DFT results

Within r²SCAN shifted to the HSE06 gap, FrAm(PO4)2 in C2/m is found to have a refractive index at 589 nm (at 24° from c) of 2.14, a refractive index at 589 nm (along b) of 2.71 and a refractive index at 589 nm (at 30° from a) of 2.72.
chalcopyrite CuBS2 was studied in r²SCAN+rVV10, where its density equals 4.13 g/cm³, its energy above competing phases equals -23 meV/atom and its cohesive energy equals 4.60 eV/atom.
CrMoO3 in P-3, #147 was studied in r²SCAN+U, where its density equals 6.03 g/cm³ and its energy above competing phases equals 12 meV/atom.
Within r²SCAN, the (021) surface of VW in Cmmm is found to have a surface energy of 3.5 J/m2.
a (110)-oriented AlZrSbO6 surface in P42nm, #102 (outermost layer 2 O, subsurface O, from the bulk band edges) was studied in HSE06, where its surface ionization energy equals 8.8 eV.
La2S3 (lanthanum(III) sulfide) in Pnma, #62 was studied in rVV10, where its longitudinal speed of sound equals 4.89 km/s, its transverse speed of sound equals 2.61 km/s and its Debye temperature equals 293 K. Experiment gives it a Debye temperature of 317 K (α).
Within r²SCAN, RhPd2Pt9 in P4/mmm is found to have a magnetic moment of 0.0 μB/atom.
C7H6S4 in P21/c, #14 was studied in r²SCAN+rVV10, where its energy above hull equals 159 meV/atom, its cohesive energy equals 4.68 eV/atom and its density equals 1.72 g/cm³.
Within HSE06, ordered In0.5Al0.25Ga0.25Se in I-42m, #121 (constrained to the In2AlGaTe4 lattice) is found to have a calculated band gap of 0.8 eV.
Within r²SCAN, La12Co6Sb in Im-3, #204 is found to have a states at the Fermi level of 0.65 per eV per atom.
BiAuO3 in Pbcm was studied in r²SCAN, where its field gradient Vzz (Bi) equals -8.99 ×10²¹ V/m², its field gradient's asymmetry (Bi) equals 0.63, its quadrupole coupling size (Bi) equals 91.7 MHz and its highest NQR line (Bi) equals 14.8 MHz.
Within r²SCAN, ThIrBC in P4/nmm is found to have a quadrupole coupling size (B) of 1.29 MHz, a highest NQR line (B) of 0.645 MHz and a field gradient's asymmetry (C) of 0.00.
Within r²SCAN, La12InSi6 in Im-3, #204 is found to have a colour CIELAB (L*) of 80, a colour CIELAB (a*) of -2, a colour CIELAB (b*) of 7 and a colour CIELAB (C*) of 7.
Within r²SCAN, the (10-1) surface of YSc3O in P21/c (ending in YSc2O over Sc) is found to have an outer atoms move out from slab middle (O) of -0.36 Å and an outer atoms move out from slab middle (Y) of 0.20 Å.
CsNdZnTe3 in Cmcm, #63 was studied in r²SCAN+rVV10, where its elastic constant (C11) equals 50.8 GPa, its elastic constant (C12) equals 13.4 GPa, its elastic constant (C13) equals 8.4 GPa, its elastic constant (C22) equals 25.5 GPa, its elastic constant (C23) equals 10.2 GPa and its elastic constant (C33) equals 64.3 GPa.
Within r²SCAN+rVV10 with HSE06 band edges, a F-on-O substitution in CsOH·3H2O in P21/c, #14 (Wyckoff position 4e (0.3, 0.53, 0.11), at the chemical potential limit most favorable to the defect) is found to have a formation energy with Fermi level at valence band top (charge +1) of -3.18 eV and a formation energy with Fermi level at valence band top (charge -1) of 6.06 eV.
Ca2Pt3CuAl4 in P-4m2 was studied in r²SCAN, where its absorption of a small sphere in water (400 to 700 nm) equals 29 μm²/μm³ and its absorption of a small sphere in water (700 to 1350 nm) equals 3.4 μm²/μm³.
Within r²SCAN, CdSc2S4 in Imma, #74 is found to have a density of 3.68 g/cm³ and a cohesive energy of 4.73 eV/atom.
Sr2Al2SiO7 in P21, #4 was studied in an estimate of Ce³⁺'s light (r²SCAN+U ΔSCF and a learned potential's force constants), where its estimated Stokes shift of Ce³⁺ equals 0.21 eV and its estimated width of each of Ce³⁺'s two emission bands at 300 K equals 189 meV.
FeB-type manganese monoboride in Pnma, #62 ((100)-plane biaxial strain: -1%) was studied in PBEsol (remark: without LO-TO splitting), where its highest zone-center phonon equals 801 cm-1.
Rb2Sr3Cl8 in C2/m, #12 was studied in PBEsol, at the ground state's structure, where its estimated depth of Ce³⁺'s 5d level below the conduction band equals 1.90 eV.
C6H12Cl2HgN4O3 in P-1, #2 was studied in r²SCAN+rVV10, where its formation energy equals -0.5 eV/atom.
Within LDA, a (11-20)-oriented ErMg2Hg3 surface in P-3m1, #164 is found to have a surface energy of 1.0 J/m2.
CsRbPb2STe2 in Cm, #8 was studied in LDA (remark: doubtful: it includes the strain energy of another functional's geometry), where its formation energy equals -0.7 eV/atom.